DFT results

Formula; Symmetry; System; expt.; Method; Computed energy band gap [eV]
CsBe2Cl5; C2; -; -; HSE06; 7.38
monoclinic C6H12N2NiO6; P2_1; -; -; HSE06; 4.27
cubic Mg3NBi; Pm-3m; under 20 GPa pressure; -; r2SCAN50; 3.92
trigonal Mn3SeI7; P3m1; -; -; HSE06; 0.00
orthorhombic BaHgS2; Pmc2_1; structure relaxed with r2SCAN+rVV10; -; CAM-B3LYP; 4.52
orthorhombic Li3NbS2Se2; Cmm2; +1.6% equibiaxial strain in (100); -; SOGGA; 2.46
HfSi; F-43m; -; -; HSEsol; 0.44
monoclinic Ca4S3Cl2; C2/m; -; -; r2SCAN+rVV10; 3.34
K3Nb2AsSe11; Cc; -; -; HSE06; 1.95
trigonal RbBiVI6; P312; -; -; r2SCAN+U+rVV10; 2.43
tetragonal CaBeO2; I-42d; -; -; an optimally tuned hybrid; 7.98
tetragonal CsPbBr3 (cesium lead tribromide); I4/mcm; +1.6% equibiaxial strain in (110); -; SCAN+rVV10; 2.12
orthorhombic MgHgS2; Pmc2_1; -; -; HSE06; 2.22
rhombohedral GeC (germanium carbide); R3m; -; -; r2SCAN; 2.24
tetragonal Hf4CoGe; I422; -; -; r2SCAN; 0.00
Rb2Eu2SbAs; P4mm; -; -; HSE06; 1.45
Nb2W8Mo; C2/m; (001) surface, 20.5 Å film; -; HSE06; 0.00
tetragonal LiIn2SbTe2; I-4m2; -1.5% equibiaxial strain in (110); -; GLLB-SC; 0.91
tetragonal HgCdTe2; I-42d; -; -; GW (G0W0 from r2SCAN); 0.73
monoclinic LiCu3Ru2O6; C2/m; -; -; HSE06; 1.51
tetragonal Li5TlO4; P4_2/nmc; -; -; HSE06; 3.30
monoclinic FeAs4; C2/m; -; -; HSE06; 0.68
rhombohedral GaN (gallium(III) nitride); R3m; +0.8% equibiaxial strain in (0001); unstrained GaN (adamantine): band gap = 3.4 eV (300 K); DD-PBE0; 3.08
perovskite barium tin oxide; -; -; band gap = 2.99 eV (cubic perovskite, single crystal, 300 K, optical absorption); revPBE+D3; 0.73